tetragonal Sr<sub>2</sub>CdSi<sub>2</sub>O<sub>7</sub> (P-42<sub>1</sub>m, tetragonal) | r2SCAN, averaged at 300 K | direction-averaged hole mass 3.29 m_e
rhombohedral ordered Sc<sub>0.5</sub>Al<sub>0.5</sub>N (R-3m, rhombohedral), [0001], [11-20] shear strain component = +1.12% | PBEsol (remark: without LO-TO splitting) | highest phonon wavenumber at q = 0 (without LO–TO splitting) 682 cm^-1
tetragonal NiZn<sub>3</sub> (I4/mmm, tetragonal) | r2SCAN | ρ 8.42 g/cm³ | atomisation energy per atom 2.44 eV atom⁻¹ | electronic DOS g(E<sub>F</sub>) 0.26 per eV per atom
hexagonal W<sub>2</sub>VN<sub>3</sub> (P-6m2, hexagonal) | PBEsol (remark: doubtful) | ρ(300 K) 20.6 μΩ-cm
Ba2PI (R-3m) | PBEsol (remark: doubtful) | static dielectric constant ε<sub>0</sub> 13.8
rhombohedral RuY2Cl2 (R-3m, No. 166) | r2SCAN+rVV10 (remark: the magnetic order is undecided) | lowest energy among non-FM spin configurations, referenced to FM -0.1 meV per magnetic atom
tetragonal AgLi (I4<sub>1</sub>/amd, tetragonal), in the unit cell of AgAl | PBEsol | 300 K lattice-scattering resistivity in the basal plane 8.343 μΩ-cm | phonon-induced electrical resistivity in the c direction at room temperature 5.101 μΩ-cm | λ<sub>e</sub>-ph 0.274 | mean free path of electrons at room temperature 16.54 nm
Tb2Pd2In (Immm) | a learned potential, quasi-harmonic to first order, on a structure that the potential relaxed and DFT didn't | average linear thermal expansion coefficient at room temperature (machine-learning potential) 12.6 10⁻⁶/K | thermodynamic Grüneisen parameter at room temperature computed with a machine-learned interatomic potential 1.96 | (∂P/∂T)_V at room temperature from a machine-learned interatomic potential 3.66 MPa/K | α<sub>a</sub>(300 K) from a machine-learned interatomic potential 1.5 10⁻⁶/K | linear thermal expansivity parallel to b at room temperature (machine-learned force field) 28.1 10⁻⁶/K | MLIP-predicted c-axis CTE at room temperature 8.3 10⁻⁶/K
cubic Cs<sub>2</sub>SeBr<sub>6</sub> (cesium hexabromoselenate) (Fm-3m, cubic) | r2SCAN+rVV10 | ρ 4.49 g/cm³ | signed distance to the hull of all other phases (positive above) -103 meV/atom | atomisation energy per atom 2.57 eV atom⁻¹
monoclinic Cs<sub>2</sub>S<sub>2</sub>O<sub>3</sub>·H<sub>2</sub>O (C2/m, monoclinic) | DD-r2SCANH with spin-orbit coupling | DD-r2SCANH minimum direct gap minus fundamental gap 0.05 eV
sinoite (disilicon dinitride oxide), under biaxial strain of +1% in the (100) plane | PBEsol | static dielectric constant ε<sub>0</sub> 6.3 [measured: unstrained Si2N2O (Cmc21): static permittivity = 4.8 (ceramic, at 10 GHz)]
AlP3O9 (P21/c) | r2SCAN+rVV10 | average volume per atom 15.8 A^3/atom [measured: volume = 13.98 Å³/atom (296 K, diffraction)]
monoclinic Li<sub>9</sub>Sn<sub>2</sub>Si (P2/m, monoclinic) | r2SCAN | net spin moment 0.00 μB/atom
tetragonal NaInBr<sub>2</sub> (P4/mmm, tetragonal) | r2SCAN+rVV10 | average volume per atom 31.5 A^3/atom
Y4Ti3SnO14 (R-3m), +1.5% shear strain between [1-100] and [11-20] | PBEsol | CBM effective mass 1.51 m_e
hexagonal ordered K<sub>2.5</sub>Na<sub>0.5</sub>P (P-6m2, hexagonal) | r2SCAN+rVV10 | average volume per atom 32.1 A^3/atom
orthorhombic Y<sub>2</sub>ReC<sub>2</sub> (Pnma, orthorhombic) | r2SCAN | average volume per atom 16.6 A^3/atom
Nb2CAs MAX phase (P63/mmc) | PBEsol | ρ(300 K) 17.1 μΩ-cm [measured: resistivity = 130 μΩ cm (211 MAX phase, 300 K)]
Th2Zn17-type Y<sub>2</sub>Fe<sub>17</sub>, transition: Curie | r2SCAN linear response, mean field | MFA Curie temperature from linear-response J<sub>ij</sub> 2107 K
orthorhombic ThReB<sub>4</sub> (Cmmm, orthorhombic) | r2SCAN | average volume per atom 11.2 A^3/atom
rhombohedral TiWGe (R3m, rhombohedral) | MACE-MPA-0 (machine-learned potential) (remark: doubtful: it relaxed to a cell whose proportions differ from the given one's by over 8%) | heat of formation 0.01 eV atom⁻¹
hexagonal ordered Mg<sub>0.5</sub>Zn<sub>0.5</sub>O (P-6m2, hexagonal), under biaxial strain of -1% in the (0001) plane | optB88-vdW | CBM effective mass 0.25 m_e
hexagonal tungsten carbide (P-6m2, hexagonal), (0001) in-plane biaxial strain of +3%, no out-of-plane cell relaxation | PBEsol | mean NN distance 2.229 Å | minimum distance from C to its nearest neighbors 2.229 Å | distance from carbon to the furthest atom in its first coordination sphere 2.229 Å
tetragonal TiTaRu<sub>2</sub> (P4/mmm, tetragonal) | PET-OMat-S (machine-learned potential) | average volume per atom 15.3 A^3/atom